With HSE06, we obtain for TaCN3 [R-3c] a volume of 9.6 Å³/atom. Calculations on cubic boron nitride with non-SCC DFTB (tight binding) yield a volume of 6.3 Å³/atom. In experiments on BN (F-43m), the volume is 5.91 Å³/atom (diffraction). With a learned potential, quasi-harmonic to first order, on a structure that the potential relaxed and DFT didn't, we obtain for SnPdY [Pnma] a mean linear thermal expansion at 300 K by a learned potential of 11.1 10⁻⁶/K, a mean linear thermal expansion from 300 to 1000 K by a learned potential of 11.4 10⁻⁶/K, a mean Grüneisen parameter at 300 K by a learned potential of 1.85, a thermal pressure coefficient at 300 K by a learned potential of 3.45 MPa/K, a thermal expansion along a at 300 K by a learned potential of 13.0 10⁻⁶/K and a thermal expansion along b at 300 K by a learned potential of 9.8 10⁻⁶/K. Calculations on SnCuLu [P6_3mc] with PBEsol yield a phonon-limited resistivity at 300 K along the best direction of 12.85 μΩ cm, a ratio of the highest to the lowest resistivity by direction of 3.07, a phonon-limited resistivity at 77 K by Ziman's formula of 2.94 μΩ cm, a rise of the phonon-limited resistivity with temperature at 300 K of 0.35 % per K, a Drude lifetime of the electrons at 300 K of 45.1 fs and a plasma energy in PBEsol of 2.56 eV. Calculations on Li2ZrF6 [P-31m] with the RPA on the volume (on PBEsol's orbitals) yield a volume by the RPA of 11.02 Å³ per atom. Measurements on it find a volume of 11.12 Å³/atom (diffraction). With r²SCAN, we obtain for PdK2Te2 [Immm] a density of 4.45 g/cm³ and an energy above competing phases of -32 meV/atom. Calculations on mercury indium selenide [Pc] with r2SCAN+rVV10 yield an electron effective mass of 0.12 m_e. Calculations on InLiRb2Br6 [Fm-3m] with r2SCAN+rVV10 yield a formation energy of -1.57 eV/atom. Calculations on LaPt4B [P6/mmm] with r2SCAN+rVV10 yield a density of 15.57 g/cm³, an energy above competing phases of -6 meV/atom, a cohesive energy of 6.71 eV/atom and a states at Fermi level of 0.28 per eV per atom. With r2SCAN+U, we obtain for InAsF6 [R-3m] a magnetic moment of 0.00 μB/atom. Calculations on ZrVC2 [P4/mmm] with PBEsol yield an elastic Debye temperature of 796.6 K. With PBE, we obtain for RbBaNbSe4 [P21/m] a density of 4.12 g/cm³, an energy above competing phases of -91 meV/atom and a cohesive energy of 4.20 eV/atom. Calculations on YAgCs2Cl6 [Fm-3m] (using the Cs2NaYCl6 cell parameters) with HSE06@PBE yield a calculated smallest direct gap of 5.975 eV. With r²SCAN, we obtain for NaLiCdO2 [P3m1] (remark: or more) an electrons' distance to the next band at their edge of 5.00 eV and an electrons' least distance to the next band, among the states near their edge of 5.00 eV. Calculations on Al2RuCo [P4/mmm] (superlattice with a 2 + 2 repeat) with PBE yield a density of states within about 0.4 eV of the Fermi level of 0.587 states/eV per atom. Calculations on TiFeCu2S4 [P-4m2] with HSE06 yield a formation energy of -0.79 eV/atom. Calculations on GdCrRuB6 [Imm2] with r²SCAN yield a largest atomic moment of 6.98 μB, a magnetisation of 0.75 T and a size of the spin polarisation at Fermi level of 3 %. With PBE, we obtain for PtNa2As2 [Cmcm] a magnetic moment of 0.00 μB/atom. With r2SCAN+U+rVV10 fit to orders, Monte Carlo, we obtain for manganese bromide [P-31m] (transition: Curie) a Curie temperature by the fit to orders of 94 K. Calculations on AgCs2Cl4 [P2_1/m] with HSE06 yield a calculated least direct gap of 1.60 eV, a density of 3.16 g/cm³ and an energy above competing phases of 84 meV/atom. Calculations on MoSbCl8 [P2] with r2SCAN+U+rVV10 yield a density of 3.25 g/cm³ and an energy above competing phases of 66 meV/atom. With r²SCAN, we obtain for Be2Os [Fd-3m] a formation energy of -0.29 eV/atom. With r²SCAN, we obtain for Ni4TiSi [Pmn2_1] a formation energy of -0.48 eV/atom. With PET-OMat-S (machine-learned potential), we obtain for NaLi7Se4 [P-43m] a volume of 19.2 Å³/atom. With r²SCAN, we obtain for Ta4La2O13 [I4/mmm] a volume of 13.0 Å³/atom. Calculations on C [Fd-3m] (+1.6% uniaxial strain along [001], other dimensions held) with PBE+D4 yield a calculated smallest direct gap of 5.509 eV. When unstrained C (diamond, Fd-3m) is measured, the smallest direct gap is 7.0 eV (approximate, optical spectrum threshold). Calculations on Pt2CsS3 [R-3m] with r2SCAN+rVV10 yield a calculated band gap of 1.43 eV. With r²SCAN, we obtain for NdScTe3 [Cmcm] a density of 6.17 g/cm³ and a states at Fermi level of 0.016 per eV per atom. With r²SCAN, we obtain for Cu2NbTi [Pmmm] a lowest optical phonon at the zone centre (negative if imaginary) of 128.1 cm⁻¹. Calculations on AlB2-type yttrium diboride with BLYP yield a volume of 12.4 Å³/atom. Experiment gives it a volume of 12.12 Å³/atom (diffraction). Calculations on Al5Y2C5 [P-6m2] with PBEsol yield a volume of 13.2 Å³/atom. Calculations on hafnium monoboride [C2/m] with PBE yield a shear modulus of 141.7 GPa and a Young's modulus of 338 GPa.